{"formula": "BeHg3S4", "sg": "#215", "case": "at 2 gigapascals", "xc": "DFT-LDA", "hole mass (harmonic mean over directions) [m_e]": 0.807}
{"formula": "BaFe2O4", "sg": "#9", "xc": "r2SCAN+U", "volume [Å³/atom]": 14.7, "observed": "BaFe2O4 (Cmc21): volume 15.47 Å³/atom (diffraction)"}
{"formula": "P-3m1 PtS2(0001) on P63/mmc MoTe2(0001), fit 2", "xc": "r2SCAN+rVV10", "work of separation [J/m²]": 0.299, "shortest distance across [Å]": 3.55, "interface dipole [eV]": 0.284}
{"formula": "CaCoGe3", "sg": "#65", "xc": "r2SCAN meta-GGA", "states at the Fermi level [per eV per atom]": 0.48}